DFT results

germanium (Ge), +0.75% biaxial strain in the (001) plane
functional: LAK
remark: doubtful
N(E) within ~0.2 eV of EF: 0.003 states/eV per atom

AlB2-type VB2 (space group P6/mmm)
functional: WC
N(E) within ~0.2 eV of EF: 0.393 states/eV per atom
mean carrier speed at the Fermi energy: 5.011 10⁵ m/s

HfNb2N3 (space group I4/mmm)
functional: GGA-PBEsol
remark: doubtful
N(E) within ~0.2 eV of EF: 0.407 states/eV per atom

NbRu3Ta2 (space group P4/mmm, #123)
functional: r2SCAN meta-GGA
N(E) within ~0.2 eV of EF: 0.676 states/eV per atom
ħω_p (directional average): 4.667 eV
unscreened plasma energy in the basal plane: 4.888 eV
ωp ∥ c: 4.189 eV
mean ρ0 × λ over crystal directions: 10.94 10⁻¹⁶ Ω m²
ρ0λ within the basal plane: 10.80 10⁻¹⁶ Ω m²

C15 Mo2Zr (space group Fd-3m, #227), at 2.5 GPa
functional: r2SCAN meta-GGA
N(E) within ~0.2 eV of EF: 0.508 states/eV per atom
ħω_p (directional average): 5.168 eV
mean ρ0 × λ over crystal directions: 11.79 10⁻¹⁶ Ω m²

Co2ZrSi2 (space group I4/mmm), at 5 GPa
functional: GGA-PBEsol
N(E) within ~0.2 eV of EF: 0.491 states/eV per atom
G_Hill: 126.2 GPa
Hill-averaged Young's modulus: 318.2 GPa
elastic tensor component C11: 357.4 GPa
elastic tensor component C12: 152.9 GPa
elastic tensor component C13: 149.1 GPa

N2TaW (space group P3m1, #156), on the lattice of WMoN2
functional: GGA-PBEsol
N(E) within ~0.2 eV of EF: 0.758 states/eV per atom
mean carrier speed at the Fermi energy: 2.702 10⁵ m/s
ħω_p (directional average): 4.123 eV
unscreened plasma energy in the basal plane: 4.357 eV
ωp ∥ c: 3.609 eV
mean ρ0 × λ over crystal directions: 9.590 10⁻¹⁶ Ω m²

AuCu3-type LuPt3
functional: GGA-PBE
N(E) within ~0.2 eV of EF: 0.707 states/eV per atom
mean carrier speed at the Fermi energy: 3.837 10⁵ m/s

Zr3Al (space group Pm-3m), at 2 GPa
functional: r2SCAN meta-GGA
N(E) within ~0.2 eV of EF: 0.689 states/eV per atom
mean carrier speed at the Fermi energy: 3.387 10⁵ m/s

thallium (Tl) (space group P63/mmc, #194)
functional: r2SCAN meta-GGA
N(E) within ~0.2 eV of EF: 0.412 states/eV per atom
mean carrier speed at the Fermi energy: 11.30 10⁵ m/s

AlAsBiP (space group P3m1, #156), on the lattice of InAlPAs
functional: GGA-PBE
N(E) within ~0.2 eV of EF: 0.259 states/eV per atom
mean carrier speed at the Fermi energy: 5.599 10⁵ m/s

aluminum (Al)
functional: revPBE
N(E) within ~0.2 eV of EF: 0.384 states/eV per atom
mean carrier speed at the Fermi energy: 14.93 10⁵ m/s
ħω_p (directional average): 12.32 eV
mean ρ0 × λ over crystal directions: 5.214 10⁻¹⁶ Ω m²
measured: plasma energy = 12.5 eV (298 K, intraband Drude strength, optical), product of resistivity and mean free path = 7.6 10⁻¹⁶ Ω m² (single crystal, by Fuchs' model, residual resistivity against thickness)

Al2Pb (space group P-3m1)
functional: DFT-LDA
N(E) within ~0.2 eV of EF: 0.465 states/eV per atom
mean carrier speed at the Fermi energy: 12.29 10⁵ m/s

fcc Ir (space group Fm-3m)
functional: r2SCAN meta-GGA
N(E) within ~0.2 eV of EF: 0.888 states/eV per atom
mean carrier speed at the Fermi energy: 8.115 10⁵ m/s
G_Hill: 243.5 GPa
Hill-averaged Young's modulus: 601.2 GPa
elastic tensor component C11: 638.7 GPa
elastic tensor component C12: 247.0 GPa
measured: shear modulus = 209 GPa (fcc), Young's modulus = 530 GPa, C11 = 580 GPa (single crystal, 300 K), C12 = 242 GPa (fcc, 298 K)

HfTiN2 (space group P-6m2)
functional: GGA-PBE
N(E) within ~0.2 eV of EF: 0.265 states/eV per atom
mean carrier speed at the Fermi energy: 5.050 10⁵ m/s

HfN4Ti2Zr (space group P4mm, #99)
functional: r2SCAN meta-GGA
N(E) within ~0.2 eV of EF: 0.384 states/eV per atom
G_Hill: 167.2 GPa
Hill-averaged Young's modulus: 414.3 GPa
elastic tensor component C11: 498.8 GPa
elastic tensor component C12: 202.7 GPa
elastic tensor component C13: 115.8 GPa

C2MoTa2V (space group P3m1, #156)
functional: r2SCAN meta-GGA
N(E) within ~0.2 eV of EF: 0.411 states/eV per atom
G_Hill: 134.4 GPa
Hill-averaged Young's modulus: 344.3 GPa
elastic tensor component C11: 483.7 GPa
elastic tensor component C12: 158.7 GPa
elastic tensor component C13: 146.4 GPa

AlNTi2 MAX phase
functional: GGA-PBE
N(E) within ~0.2 eV of EF: 0.476 states/eV per atom

D022 titanium trialuminide
functional: AM05
N(E) within ~0.2 eV of EF: 0.432 states/eV per atom
mean carrier speed at the Fermi energy: 4.680 10⁵ m/s

L12 Rh3Ti
functional: r2SCAN meta-GGA
N(E) within ~0.2 eV of EF: 0.817 states/eV per atom
mean carrier speed at the Fermi energy: 4.423 10⁵ m/s

BiClPbZn (space group P-6m2, #187), +1% biaxial strain in the (0001) plane
functional: DFT-LDA
N(E) within ~0.2 eV of EF: 0.264 states/eV per atom

Te4TiV (space group P2/m, #10), 2D sheet, 2 layers
functional: r2SCAN+D3(BJ)
N(E) within ~0.2 eV of EF: 0.396 states/eV per atom
spin polarisation near the Fermi level: 43.42 %
largest single-site spin moment (m_max): 1.675 Bohr magnetons

Ni3S2 (space group R32)
functional: GGA-PBE
N(E) within ~0.2 eV of EF: 0.419 states/eV per atom

N4Ti3Zr (space group P4/mmm, #123)
functional: GGA-PBEsol
N(E) within ~0.2 eV of EF: 0.406 states/eV per atom

beta′-AgCd, -2.4% uniaxial strain along [111]
functional: DFT-LDA
N(E) within ~0.2 eV of EF: 0.248 states/eV per atom
mean carrier speed at the Fermi energy: 15.49 10⁵ m/s
ħω_p (directional average): 9.497 eV
unscreened plasma energy in the basal plane: 9.465 eV
ωp ∥ c: 9.562 eV
mean ρ0 × λ over crystal directions: 8.737 10⁻¹⁶ Ω m²

TiW2 (space group I4/mmm, #139)
functional: PBEsol+SOC
N(E) within ~0.2 eV of EF: 0.871 states/eV per atom
mean carrier speed at the Fermi energy: 4.563 10⁵ m/s

GeSiW (space group I4mm, #107)
functional: revPBE
N(E) within ~0.2 eV of EF: 0.182 states/eV per atom
mean carrier speed at the Fermi energy: 4.679 10⁵ m/s

NiAs-type PtSn (space group P63/mmc), at 2 GPa
functional: optB88-vdW
N(E) within ~0.2 eV of EF: 0.399 states/eV per atom
mean carrier speed at the Fermi energy: 9.091 10⁵ m/s

rutile-type ruthenium dioxide, -1% uniaxial strain along [001]
functional: GGA-PBEsol
N(E) within ~0.2 eV of EF: 0.586 states/eV per atom
ħω_p (directional average): 3.682 eV
unscreened plasma energy in the basal plane: 3.673 eV
ωp ∥ c: 3.699 eV
mean ρ0 × λ over crystal directions: 11.41 10⁻¹⁶ Ω m²
ρ0λ within the basal plane: 11.71 10⁻¹⁶ Ω m²
measured: RuO2 (P42/mnm): plasma energy = 3.16 eV (in the basal plane, for light polarised along a, at 10 K and at room temperature, from optical reflectivity, on a single crystal); unstrained RuO2 (P42/mnm): plasma energy = 5.22 eV (Drude term of Drude-Lorentz fit, bulk)

cubic niobium carbide
functional: vdW-DF-cx
N(E) within ~0.2 eV of EF: 0.367 states/eV per atom
mean carrier speed at the Fermi energy: 8.082 10⁵ m/s

CN2NbTa2 (space group P3m1, #156)
functional: r2SCAN meta-GGA
N(E) within ~0.2 eV of EF: 0.392 states/eV per atom
ħω_p (directional average): 3.993 eV
unscreened plasma energy in the basal plane: 4.792 eV
ωp ∥ c: 1.380 eV
mean ρ0 × λ over crystal directions: 14.10 10⁻¹⁶ Ω m²
ρ0λ within the basal plane: 9.777 10⁻¹⁶ Ω m²

C2Hf2NZr (space group I4mm, #107)
functional: WC
N(E) within ~0.2 eV of EF: 0.204 states/eV per atom